First-principles data

orthorhombic Cs2RbAlAs2 (Ibam, No. 72) by r²SCAN+rVV10 => shortest Al–As distance 2.55 Å, nearest-neighbour spacing d(Rb–Rb) 3.39 Å, shortest Cs–As distance 3.52 Å
Lu2Co(SO4)2(TeO3)2 (P-1), at 600 K by r²SCAN+U => a-axis κph within one 100 nm crystallite 1.4 W/(m·K), phonon thermal conductivity in the b direction inside one 100 nm grain 0.91 W/(m·K), single-grain lattice thermal conductivity κl (c axis, 100 nm grain) 0.98 W/(m·K)
triclinic BiSe2Br4 (P-1, No. 2) by r²SCAN+rVV10 => nearest-neighbour spacing d(Se–Se) 2.31 Å, shortest Bi–Br distance 2.78 Å
GaF3 (R-3c) by PET-OMATPES (a learned potential that was trained on r²SCAN), at its own relaxed structure and not DFT's => mean atomic volume 11.5 Å³/atom; vs experiment: volume = 11.77 Å³/atom (293 K, diffraction)
cubic Ba2SrSeO6 (Fm-3m, No. 225), point defect H_i by r²SCAN with HSE06 band edges (remark: further charges may be stable) => zero-phonon transition energy for hole capture by the q = -1 defect 3.01 eV, Franck-Condon shift dFC for capture of a hole by a center of charge -1 1.18 eV, peak emission energy Eem for hole capture at charge -1 (if radiative) 1.83 eV, PL band width W(300 K) for hole capture by the -1 state 0.73 eV
monoclinic Pb7SnS6Se2 (C2/m, No. 12), biaxially strained by -0.5% in the (100) plane by DFT-PBEsol => mean atomic volume 26.0 Å³/atom
tetragonal lanthanum orthovanadate by LAK (remark: doubtful: it includes the strain energy of another functional's geometry) => formation energy from the elements -3.39 eV/atom
orthorhombic tungstia (WO3) (Pbcm, No. 57), uniaxially strained by +0.75% along [100] by PET-OMat-S (machine-learned potential) (remark: doubtful) => mean atomic volume 14.4 Å³/atom; vs experiment: unstrained WO3 (P21/c): volume = 13.24 Å³/atom (diffraction)
La3YAg4 (P4/mmm) by DFT (r2SCAN) => ε1 at 633 nm -3.8, dielectric loss factor ε″ at 633 nm wavelength 10
monoclinic Cs5Pb2S4 (C2/m, No. 12) by r²SCAN+rVV10 => Pb-6s N(EF) per eV per Pb atom 0.020, Pb-6p N(EF) per eV per Pb atom 0.21, S-3p N(EF) per eV per S atom 0.043
Te-Si-As glass (36 at.% Si and 24 at.% As, balance Te) by r²SCAN+rVV10 (remark: a learned potential made the glass) => electronic dielectric constant 11.3, static dielectric constant 16.1
tetragonal NiRuP (P4/nmm, No. 129) by DFT (r2SCAN) => ε″ (interband, 3 eV) 14, ε″ (interband, 5 eV) 11
orthorhombic Ac3Bi2Te (Immm, No. 71) by r²SCAN+rVV10 => mean net atomic charge of Ac from Bader analysis 1.70 e, mean net atomic charge of Bi from Bader analysis -1.80 e, mean net atomic charge of Te from Bader analysis -1.50 e
double perovskite Ca2TiSiO6 by DFT (r2SCAN) => mean atomic volume 10.2 Å³/atom; vs experiment: volume = 10.17 Å³/atom (diffraction)
triclinic Ca4MnN4 (P-1, No. 2) by DFT (r2SCAN) => net magnetization 0.00 Bohr magnetons per atom
orthorhombic TaGa3 (Imm2, No. 44) by DFT (r2SCAN) => calculated VBM–CBM gap 0.00 eV
monoclinic HgAuTe2 (C2/m, No. 12) by r²SCAN+rVV10 => density ρ 9.94 g/cm³, E_hull (compound itself excluded from the hull) 45 meV/atom, atomisation energy per atom 2.47 eV/atom, electronic density of states at the Fermi level N(EF) 0.37 per eV per atom
tetragonal Ba2AgZn3Sn4 (P-4m2, No. 115) by DFT (r2SCAN) => ε1 at 633 nm 3.6, dielectric loss factor ε″ at 633 nm wavelength 19
tetragonal Sc5Ir4Zn (P4/mmm, No. 123) by DFT (r2SCAN) => bare plasma frequency ωpl 3.59 eV, RMS Fermi velocity 6.21 ×10⁵ m/s, resistivity–mean free path product (ρλ) 25.8 ×10⁻¹⁶ Ω m², smallest principal plasma frequency 3.54 eV, Drude plasma energy (maximum over directions) 3.69 eV, resistivity–mean free path product along the best axis 25.6 ×10⁻¹⁶ Ω m²
rhombohedral BaIn2P2 (R-3m, No. 166) by DFT (r2SCAN) => electron band mass 0.08 mₑ
PbBr2 (P-3m1) by r²SCAN+rVV10 => mean atomic volume 35.1 Å³/atom; vs experiment: PbBr2 (Pnma): volume = 30.32 Å³/atom (diffraction)
tetragonal Sr2Pt4ZnIn3 (P-4m2, No. 115) by DFT (r2SCAN) => mean net atomic charge of Sr from Bader analysis 1.47 e, mean net atomic charge of Pt from Bader analysis -1.22 e, mean net atomic charge of Zn from Bader analysis 0.33 e, mean net atomic charge of In from Bader analysis 0.54 e
cubic calcium perrhenate (CaRe2O8) (P213, No. 198) by G0W0 with spin-orbit coupling => calculated VBM–CBM gap 7.75 eV
Yb3Co (Pnma) by DFT (r2SCAN) => net magnetization 0.00 Bohr magnetons per atom